DFT results

As measured, CsSnI3 (Pnma) has a volume of 43.59 Å³/atom (300 K, diffraction). a learned potential, on a structure that the potential relaxed and DFT didn't gives CsSnI3 (No. 12) a volume after relaxation with a machine-learning interatomic potential instead of DFT of 45.07 Å3/atom, a ΔE_f with both energy and relaxation from an ML potential instead of DFT of -1.029 eV per atom and a machine-learned force field energy above the hull of competing phases (MLFF-optimised geometry, not optimised by DFT) of 41 meV per atom. a learned potential, on a structure that the potential relaxed and DFT didn't predicts that CsCoO2 (No. 139) has a volume after relaxation with a machine-learning interatomic potential instead of DFT of 21.51 Å3/atom, a ΔE_f with both energy and relaxation from an ML potential instead of DFT of -1.313 eV per atom and a machine-learned force field energy above the hull of competing phases (MLFF-optimised geometry, not optimised by DFT) of 136 meV per atom. a learned potential, on a structure that the potential relaxed and DFT didn't gives Ba4Ti5P2O9 (No. 123) a volume after relaxation with a machine-learning interatomic potential instead of DFT of 14.69 Å3/atom, a ΔE_f with both energy and relaxation from an ML potential instead of DFT of -2.854 eV per atom and a machine-learned force field energy above the hull of competing phases (MLFF-optimised geometry, not optimised by DFT) of 27 meV per atom. a learned potential, on a structure that the potential relaxed and DFT didn't gives Li3CrN3 (No. 36) a volume after relaxation with a machine-learning interatomic potential instead of DFT of 10.27 Å3/atom, a ΔE_f with both energy and relaxation from an ML potential instead of DFT of -0.530 eV per atom and a machine-learned force field energy above the hull of competing phases (MLFF-optimised geometry, not optimised by DFT) of 88 meV per atom. a learned potential, on a structure that the potential relaxed and DFT didn't predicts that MoBeGe (No. 194) has a volume after relaxation with a machine-learning interatomic potential instead of DFT of 12.73 Å3/atom, a ΔE_f with both energy and relaxation from an ML potential instead of DFT of 0.046 eV per atom and a machine-learned force field energy above the hull of competing phases (MLFF-optimised geometry, not optimised by DFT) of 287 meV per atom. Experiment gives Li2O2 (P63/mmc) a formation enthalpy of -636 kJ/mol (298 K). Experiment gives LiO (P63/mmc) a volume of 8.47 Å³/atom (diffraction). a learned potential, on a structure that the potential relaxed and DFT didn't predicts that LiO (No. 58) has a volume after relaxation with a machine-learning interatomic potential instead of DFT of 8.79 Å3/atom, a ΔE_f with both energy and relaxation from an ML potential instead of DFT of -1.616 eV per atom and a machine-learned force field energy above the hull of competing phases (MLFF-optimised geometry, not optimised by DFT) of 28 meV per atom. a learned potential, on a structure that the potential relaxed and DFT didn't predicts that PbVO3Cl (No. 12) has a volume after relaxation with a machine-learning interatomic potential instead of DFT of 16.12 Å3/atom, a ΔE_f with both energy and relaxation from an ML potential instead of DFT of -1.894 eV per atom and a machine-learned force field energy above the hull of competing phases (MLFF-optimised geometry, not optimised by DFT) of 49 meV per atom. a learned potential, on a structure that the potential relaxed and DFT didn't predicts that V5BeB3P3 (No. 156) has a volume after relaxation with a machine-learning interatomic potential instead of DFT of 10.63 Å3/atom, a ΔE_f with both energy and relaxation from an ML potential instead of DFT of -0.725 eV per atom and a machine-learned force field energy above the hull of competing phases (MLFF-optimised geometry, not optimised by DFT) of 43 meV per atom.